Reported measurements

C5H4ClCuN (P-1, 48 atoms per cell, 293 K, diffraction) | experimental | volume of the unit cell 572.3 Å³, or 11.92 Å³ per atom
ScF3 (Pm-3m, 4 atoms per cell, 300 K, diffraction) | experimental | volume of the unit cell 64.6 Å³, or 16.15 Å³ per atom
GdB6 (Pm-3m, Z = 1) | experimental | volume of the unit cell 69.28 Å³, or 9.90 Å³ per atom
CeO2 (fluorite, Fm-3m, 12 atoms per cell, ceramic, XRD) | experimental | volume of the unit cell 158.8 Å³, or 13.23 Å³ per atom
PbWO4 (I41/a, Z = 4, 1 K, diffraction) | experimental | volume of the unit cell 357.8 Å³, or 14.91 Å³ per atom
Hf (α, hcp, P63/mmc, 2 atoms per cell) | experimental | volume of the unit cell 44.64 Å³, or 22.32 Å³ per atom
Fe2Ge (B8_2, P63/mmc, Z = 2) | experimental | volume of the unit cell 71.85 Å³, or 11.97 Å³ per atom
Fe3Al (face-centred cubic, Fm-3m, 16 atoms per cell) | experimental | volume of the unit cell 193.1 Å³, or 12.07 Å³ per atom
Ca2TiSiO6 (Fm-3m, 40 atoms per cell, diffraction) | experimental | volume of the unit cell 407 Å³, or 10.17 Å³ per atom
YbBe13 (NaZn13 type, Fm-3c, Z = 8) | experimental | volume of the unit cell 1058 Å³, or 9.45 Å³ per atom
Pr12InPt7 (I4/mcm, Z = 4, diffraction) | experimental | volume of the unit cell 2077 Å³, or 25.96 Å³ per atom
TmPt3 (Pm-3m, Z = 1, diffraction) | experimental | volume of the unit cell 65.94 Å³, or 16.48 Å³ per atom
Mg2SiO4 (Pnma, Z = 4, 295 K, diffraction) | experimental | volume of the unit cell 290 Å³, or 10.36 Å³ per atom
TlI (cP2, Pm-3m, Z = 1) | experimental | volume of the unit cell 74.09 Å³, or 37.04 Å³ per atom
SnTe (Fm-3m, 8 atoms per cell, single crystal, single-crystal X-ray diffraction) | experimental | volume of the unit cell 251.2 Å³, or 31.40 Å³ per atom
Ag3O (P-31m, 8 atoms per cell) | experimental | volume of the unit cell 121.3 Å³, or 15.17 Å³ per atom
Hf2SeB (P63/mmc, Z = 2, X-ray diffraction) | experimental | volume of the unit cell 134.1 Å³, or 16.76 Å³ per atom
C12H20AuF6N4Sb (P-1, Z = 1, 200 K, diffraction) | experimental | volume of the unit cell 463.2 Å³, or 10.53 Å³ per atom
KRuO4 (I41/a, Z = 4, diffraction) | experimental | volume of the unit cell 408.7 Å³, or 17.03 Å³ per atom
Al2Be3Si6O18 (beryl, P6/mcc, 58 atoms per cell) | experimental | volume of the unit cell 670.7 Å³, or 11.56 Å³ per atom
GeBr4 (P21/c, 20 atoms per cell, 93 K, diffraction) | experimental | volume of the unit cell 693.5 Å³, or 34.68 Å³ per atom
Co2CrIn (Heusler, Fm-3m, Z = 4) | experimental | volume of the unit cell 222.5 Å³, or 13.91 Å³ per atom
Er2CrS4 (Pca21, 56 atoms per cell, diffraction) | experimental | volume of the unit cell 1181 Å³, or 21.09 Å³ per atom
Ba3Nb6Si4O26 (P-62m, 39 atoms per cell, diffraction) | experimental | volume of the unit cell 553.5 Å³, or 14.19 Å³ per atom